DFT results

r²SCAN gives MoNi₅ (Cmmm) (remark: without LO-TO splitting) a highest zone-center phonon frequency of 271 cm⁻¹.

r2SCAN+U gives Fe17InO24 (Imm2) a volume of 10.9 Å³ per atom.

r²SCAN predicts that La₂Pt₅Si (Imm2) has a field gradient Vzz (Si) of -1.84 ×10²¹ V/m² and a field gradient's asymmetry (Si) of 0.90.

r2SCAN+rVV10 gives C₁₆H₆Cl₂N₄ (P2₁/c) a volume of 11.0 Å³ per atom. Measurements on it find a volume of 11.69 Å³/atom (296 K, diffraction).